At the DFT (r2SCAN) level, MnTlAs3S6 (P31c) shows a hull distance of 4 meV per atom, a cohesive energy (E_coh) of 3.27 eV/atom, a D_calc of 4.14 g/cm3 and a ΔEf with SOC of -0.382 eV/atom.
At the r2SCAN + SOC level, ZnO (P63mc) (remark: The undoped crystal's own electrons and holes change the coefficient by 10 μV/K or more up to 10¹⁸ per cm³ at 900 K, and the second set's often at heavier doping and lower temperature too. Those values hang on the gap, and on giving electrons and holes the same relaxation time. r2SCAN usually makes a gap too narrow) shows an intrinsic σ/τ at 600 K of 0.00011 ×10¹⁸ per Ω m s and an intrinsic σ/τ at 900 K of 0.0081 ×10¹⁸ per Ω m s.
According to HSE06 + SOC, positive charge carriers (holes) in alpha-VNaO3 (remark: The holes are so heavy that they may hop rather than move in bands, which the calculation assumes) has an absolute Seebeck coefficient S(T = 300 K) at doping level N = 1e+18 cm⁻³ of 758 μV K⁻¹, an absolute Seebeck coefficient S(T = 300 K) at doping level N = 1e+19 cm⁻³ of 559 μV K⁻¹, an absolute Seebeck coefficient S(T = 300 K) at doping level N = 1e+20 cm⁻³ of 362 μV K⁻¹ and an absolute Seebeck coefficient S(T = 300 K) at doping level N = 1e+21 cm⁻³ of 172 μV K⁻¹.
At the r2SCAN+U level, V2Co2BaO8 (I41/acd) shows an avg. Bader charge (Ba) of 1.64 e, an avg. Bader charge (Co) of 1.47 e, an avg. Bader charge (V) of 2.26 e and an avg. Bader charge (O) of -1.14 e.
At the r2SCAN+U+rVV10 shifted to the HSE06 gap level, Mn2Tl3NaCl8 (P-3m1) shows a n(0) of 1.85, a high-frequency dielectric constant ε∞ of 3.41, a RI at 589 nm of 1.89, a birefringence in the long-wavelength limit of 0.095, an optical anisotropy Δn (589 nm) of 0.105 and an Abbe number (νd) of 27.
At the r2SCAN+DMFT at 600 K with a fixed double counting level, NaTiC2N4 (Pbcn) (double counting: fixed, bands: r2scan, kelvin: 600) shows a relative DMFT spectral weight of the magnetic ions at the poorer gap edge (taken as 0 for no gap or a gap set by a wide band) of 0.00 %.
At the DFT (r2SCAN) level, defect pyrochlore NaSbO3 shows an αe of 1.84, a polaron binding energy for electrons of 115 meV, a m*_pol (electron) of 0.44 mₑ and an average LO phonon energy of 61 meV.
At the r2SCAN+rVV10 level, Fm-3m Al(100) on I41/amd HfSiO4(110) shows a shortest film–substrate distance of 1.84 Å and a dipole potential step across the interface of 0.300 eV.
At the hybrid DFT (HSE06) level, TiAl3-type Ga3Nb shows a volume per atom of 15.7 A^3/atom. Measurements on it find a volume of 15.69 Å³/atom (diffraction).
At the r2SCAN with HSE06 band edges level, substitutional nitrogen on the selenium site in Cu2BiLaO2Se2 (P4mm) (on the 1a site, fractional coordinates 0, 0, 0.48) shows a no. of unpaired e⁻ (charge 0) of 1 and a no. of unpaired e⁻ (charge -1) of 0.00.
At the r2SCAN+rVV10 level, In2LiS3I (Cm) shows an electron DOS effective mass of 0.29 mₑ, an effective conduction band density of states (300 K) of 3.9e+18 cm^-3, an energy distance from the lowest conduction band to the next of 0.85 eV, a hole effective mass of 0.98 mₑ, a hole density-of-states effective mass of 3.9 mₑ and a hole effective density of states (Nv) at room temperature of 2e+20 cm^-3.
According to DFT-PBEsol, Pb2BO3Br (P321) has an incompressibility of 33 GPa.
At the r2SCAN+rVV10 level, C9H14N3O10S3Tb (P-1) (remark: 4f levels left out) shows a hull distance of 143 meV per atom and a D_calc of 2.38 g/cm3.
According to r2SCAN+rVV10, NbHTe2 (R3m) has an incompressibility of 43 GPa.
At the r2SCAN+D4 level, C22H14N2O2S (C2/c) (biaxial ε∥ = +1.6%, (100) plane) (remark: doubtful) shows a me* of 4.14 mₑ.
At the DFT (r2SCAN) level, In2Ir2Mg (Immm) (remark: metallic, and in good metals electrons carry most of the heat) shows a Pugh's ductility index (B/G) of 2.39, a speed of longitudinal sound waves of 4.32 km/s, a transverse sound velocity of 2.24 km/s, a mean acoustic wave velocity of 2.50 km/s, a Debye temp. of 284 K and a glass limit of κ_lat of 0.71 W/m·K.
At the r2SCAN+U level, Sn2FeMgO6 (P1) shows a calculated band gap Eg of 1.17 eV.
According to DFT-PBEsol, TaZr4N4 (I4/m) has a volume per atom of 12.7 A^3/atom.
According to rVV10, MgC2 (P42/mnm) has a lowest zone-centre optic mode frequency (negative when imaginary) of -100.1 cm⁻¹.
At the DFT (r2SCAN) level, RhPbCsF6 (Imma) shows an avg. Bader charge (Cs) of 0.94 e, an avg. Bader charge (Pb) of 1.62 e, an avg. Bader charge (Rh) of 1.67 e and an avg. Bader charge (F) of -0.71 e.
According to DFT (r2SCAN), a statistically disordered mixed crystal of Ni21Sn2P4.333B1.667 (Fm-3m) has a ΔE_mix of 7.8 meV per atom, an alloy interaction parameter of 0.188 eV per shared site, a net spin magnetic moment per atom of 0.03 μB per atom, a D_calc of 8.40 g/cm3 and a volume expansion relative to Vegard's rule of 0.1 %.
According to DFT (r2SCAN), Fe5NbHf2B2 (P4/mbm) has a PDOS(EF) of hafnium 5d orbitals per eV per atom of Hf of 0.11, a PDOS(EF) of niobium 4d orbitals per eV per atom of Nb of 0.071, a PDOS(EF) of iron 3d orbitals per eV per atom of Fe of 0.24 and a PDOS(EF) of boron 2p orbitals per eV per atom of B of 0.056.
According to DFT-PBEsol, PdIrLaSb2 (P4/nmm) has a DOS near EF (about ±0.4 eV) of 0.432 states/eV per atom.
At the r2SCAN+U shifted to the HSE06 gap level, TlFeP2O8 (C2/m) shows a n(0) of 1.88, a high-frequency dielectric constant ε∞ of 3.54, a RI at 589 nm of 1.94, a birefringence in the long-wavelength limit of 0.133, an optical anisotropy Δn (589 nm) of 0.157 and an Abbe number (νd) of 20.
At the r2SCAN+rVV10 level, CuGa4AlTe8 (P-42m) shows a ΔEf of -0.39 eV/atom.
According to r2SCAN+rVV10, non-crystalline SiO2–Al2O3–TiO2 (70.2 mol% SiO2, 19 mol% Al2O3, 10.7 mol% TiO2) (remark: a learned potential made the glass) has a material density of 2.539 g/cm3, a Young's modulus E of 79.570 GPa, an average cation coordination number of 4.136, a mean bond distance of 1.697 Å and a ΔEf of -3.021 eV/atom.
At the DFT (r2SCAN) level, Pb6S5Se (C2/m) shows a ΔEf of -0.69 eV/atom.
At the DFT (r2SCAN) level, La2IrSn3 (Cm) shows an avg. Bader charge (La) of 1.41 e, an avg. Bader charge (Ir) of -1.61 e and an avg. Bader charge (Sn) of -0.40 e.
According to PET-OMAD-S+D3(BJ) (machine-learned potential), 3R-MoSe2 (R3m) (uniaxially strained by -0.75% along [11-20]) has an E(ε) − E(0) of 0.622 meV per atom and a uniaxial stress (tension positive) of -1.381 GPa.
According to DEVSIM on a coarser mesh, from AMSET on HSE06's bands, Sc2CBr2 (R-3m) (level: amset-hse06, length: 12, thickness: 3, oxide: 0.7, gates: 2, supply: 0.6, off: -8) has a ring-oscillator n-channel ID(on) of 491 μA/μm and a ring-oscillator PMOS drive current of 455 μA/μm.
According to hybrid DFT (HSE06), MnLiKBr4 (P21/m) has a calculated band gap Eg of 4.76 eV.
According to r2SCAN+rVV10 shifted to the HSE06 gap, C20H24Cl4N6Zn2 (P-1) has a 589 nm refractive index along an indicatrix axis inclined at 42° to b of 1.62, a refractive index (589 nm, 28° from c) of 1.81 and an index of refraction at 589 nm along a principal axis tilted 46° from a of 1.91.